crystal; symmetry; system; theory; result; lab value
TaFe5; F-43m, No. 216; -; r2SCAN meta-GGA; "logarithmic volume derivative of the magnetic moment 0.91; bulk modulus 180 GPa"; -
LaCuAsP; I4/mmm, No. 139; -; r2SCAN meta-GGA; "EFG tensor eigenvalue Vzz for P 0.23 ×10²¹ V/m²; phosphorus electric field gradient (EFG) asymmetry parameter 0.00"; -
Zn2WO4; C2/c, No. 15; N-for-O substitution, site 8f at 0.15 0.29 0.68; HSE06 hybrid DFT; "ε(-/0) − Ev 0.02 eV; Ec − ε(-/0) 1.85 eV"; -
Cs2PaBr2Cl4; C2/m, No. 12; -; r2SCAN+rVV10; "shear modulus μ 8.2 GPa; Young's modulus 21.1 GPa; Poisson ratio (ν) 0.29; ρ 4.36 g/cc; bulk modulus 17.0 GPa; A^U 0.29"; -
L10 NiFe; -; +6.75% shear strain between [001] and [110]; MACE-MPA-0 (machine-learned potential); "strain energy per atom 18.75 meV/atom; shearing stress 7.836 GPa"; -
Cu6TaNbSe8; F-43m, No. 216; Cu on the Ta site; HSE06 hybrid DFT; "ε(0/+) − Ev 0.02 eV; Ec − ε(0/+) 2.28 eV; ε(-/0) − Ev 0.75 eV; Ec − ε(-/0) 1.55 eV; ε(2-/-) − Ev 1.89 eV; Ec − ε(2-/-) 0.41 eV"; -
cubic SrVO3; -; -; r2SCAN meta-GGA; average volume per atom 11.3 Å3/atom; volume 11.33 Å³/atom (diffraction)
C8H12N2O6; P21/c; -; r2SCAN+rVV10; "convex hull distance ΔE_hull 201 meV/atom; E_coh per atom 4.67 eV per atom; ρ 1.53 g/cc"; -